W2CoNi [C2/m, monoclinic] by PBEsol+DMFT => electronic specific-heat coefficient γ 13.912 mJ/(mol K²)
RuCo3 [P-3m1, trigonal], (10-10) facet, t_film = 4.4 Å by PBEsol+DMFT => electronic specific-heat coefficient γ 80.04 mJ/(mol K²)
Ni2GeSe4 [Fd-3m, cubic] by PBEsol+DMFT => electronic specific-heat coefficient γ 17.360 mJ/(mol K²)
La4CoTe2 [I4/mmm, tetragonal] by PBEsol+DMFT => electronic specific-heat coefficient γ 12.166 mJ/(mol K²)
Ti3C2Si MAX phase by PBEsol+DMFT => electronic specific-heat coefficient γ 6.486 mJ/(mol K²); vs lab value: Sommerfeld coefficient = 5.208 mJ/(mol K²) (from 2 to 10 K, by low-temperature calorimetry)
TiVMo2N2 [Imm2, orthorhombic] by PBEsol+DMFT => electronic specific-heat coefficient γ 10.116 mJ/(mol K²)
HfFe2Ni3 [Imm2] by PBEsol+DMFT => electronic specific-heat coefficient γ 153.36 mJ/(mol K²)
LaCoBC [P4/nmm, tetragonal], (001) facet, t_film = 7.7 Å by PBEsol+DMFT => electronic specific-heat coefficient γ 14.496 mJ/(mol K²)
Ni2TeSe3 [Pm] by PBEsol+DMFT => electronic specific-heat coefficient γ 6.990 mJ/(mol K²)
TiCo7 [Fm-3m, cubic] by PBEsol+DMFT => electronic specific-heat coefficient γ 53.752 mJ/(mol K²)
Ti3In2 [R-3m, rhombohedral], (10-11) facet, t_film = 11.7 Å by PBEsol+DMFT => electronic specific-heat coefficient γ 22.210 mJ/(mol K²)
DyCo3B2 [P6/mmm] by PBEsol+DMFT => electronic specific-heat coefficient γ 8.526 mJ/(mol K²)